Simulation summary

With r²SCAN+U, we obtain for Li2MgTi3O8 in R-3m, #166 a ΔEf of -3.07 eV atom⁻¹.
With r²SCAN+rVV10, we obtain for CaGeO2(OH)2 in Cc, #9 a net spin moment of 0.00 μ_B/atom.
In experiments on ZrN (Fm-3m), the plasma energy is 8.07 eV (at room temperature, by spectroscopic ellipsometry, on an epitaxial film). Calculations on cubic ZrN (pressurized to 2.5 GPa) with r2SCAN meta-GGA yield a DOS within ~0.2 eV of EF of 0.320 states/eV per atom, a mean Fermi speed of 10.56 10⁵ m/s, a Drude plasma energy ħω_p averaged over directions of 8.974 eV and a directionally averaged resistivity–mean free path product of 6.637 10⁻¹⁶ Ω m².
Calculations on Li5Zn2 in R-3m (on the lattice of Li5Sn2) with DFT-LDA yield a calculated electronic band gap of 0.00 eV.
Calculations on NbW3 in P4/mmm, #123 with PET-MAD-S 1.6 (machine-learned potential) yield a bulk modulus B0 of 201 GPa.
With r2SCAN meta-GGA, we obtain for LaIrIn in Pnma, #62 a volume of 23.2 Å3/atom.
With PBEsol+DMFT at 600 K, paramagnetic, we obtain for Cu3FePdO8 in R3m, #160 (double counting: following, kelvin: 600) a PM-state E_gap (DMFT) of 1.5 eV, a largest long-time local moment (z component, paramagnetic DMFT) of 4.7 μB and a largest instantaneous local magnetic moment along one axis from DMFT of 4.71 μB.
With r²SCAN+U, we obtain for GaVF3 in R3m, #160 a net spin moment of 0.00 μ_B/atom.